{"formula": "Fe₂RhPt₂", "sg": "C2/m, monoclinic", "xc": "DFT-r2SCAN", "site moments (Fe) [μB]": 3.33, "site moments (Rh) [μB]": 0.83, "site moments (Pt) [μB]": 0.42}
{"formula": "Nb4GePN2", "sg": "P-6m2", "xc": "DFT-PBEsol", "remark": "without LO-TO splitting", "highest zone-center phonon [cm-1]": 529}
{"formula": "BaPd₂In₂", "sg": "I4/mmm, tetragonal", "xc": "DFT-r2SCAN", "states at the Fermi level per eV per atom of its element (Ba 5d)": 0.34, "states at the Fermi level per eV per atom of its element (Pd 4d)": 0.20, "states at the Fermi level per eV per atom of its element (In 5s)": 0.090, "states at the Fermi level per eV per atom of its element (In 5p)": 0.45}
{"formula": "NiU₃O₁₀", "sg": "P1̄, triclinic", "xc": "r2SCAN+U", "shear modulus [GPa]": 50.7, "Young's modulus [GPa]": 132, "Poisson ratio": 0.30, "density [g/cm³]": 7.69, "hydrostatic bulk modulus [GPa]": 105, "universal anisotropy index": 2.4}
{"formula": "Y₃Sb₅O₁₂", "sg": "I4̄3m, cubic", "xc": "DFT-r2SCAN", "energy above hull [meV/atom]": 0.0, "cohesive energy [eV/atom]": 5.37, "density [g/cm³]": 5.65, "formation energy with spin-orbit coupling [eV/atom]": -2.405}
{"formula": "HgCd₃Te₄", "sg": "P4̄m2, tetragonal", "xc": "r2SCAN + spin-orbit coupling", "remark": "The undoped crystal's own electrons and holes change the coefficient by 10 μV/K or more up to 10¹⁸ per cm³ at 600 K and up to 10¹⁹ at 900 K, and the second set's often at heavier doping and lower temperature too. Those values, of which some even have their sign reversed, hang on the gap, and on giving electrons and holes the same relaxation time. r2SCAN usually makes a gap too narrow. HSE06 gives these bands a gap of 0.84 eV", "undoped Seebeck coefficient with scattering by density of states (300 K) [μV/K]": -798, "undoped Seebeck coefficient with scattering by density of states (600 K) [μV/K]": -388, "undoped Seebeck coefficient with scattering by density of states (900 K) [μV/K]": -253}
{"formula": "monoclinic GdNbO₄", "case": "(Gd_Nb + Nb_Gd) defect complex, charge: 0", "xc": "DFT-r2SCAN", "energy to exchange two nearby atoms [eV]": 2.79}
{"formula": "WSBr₄", "sg": "P1̄, triclinic", "xc": "r2SCAN+D3(BJ)", "volume [Å³/atom]": 29.4, "measured": "WSBr4 (P21/c): volume 29.21 Å³/atom (diffraction)"}